We ran DFT (r2SCAN) on TmNi2B2C (I4/mmm) and found that its average net Bader charge per Tm atom is 1.82 e, its average net Bader charge per Ni atom is -0.13 e, its average net Bader charge per B atom is 0.49 e and its average net Bader charge per C atom is -2.54 e.
When LiMgPS4 (I-4) is calculated with hybrid DFT (HSE06), the calculated Eg is 3.9 eV.
We ran r2SCAN+U on BaLaNiNbO6 (P1) and found that its C11 is 237 GPa, its C12 is 86.9 GPa, its C13 is 119 GPa, its C22 is 236 GPa, its C23 is 119 GPa and its C33 is 251 GPa.
When Ba3V2O8 (R-3m) is calculated with MS2, the unit cell dimension a is 5.780 angstrom and the length of lattice vector c is 21.307 angstrom. In the lab, it shows a = 5.785, c = 21.317 Å (powder X-ray diffraction).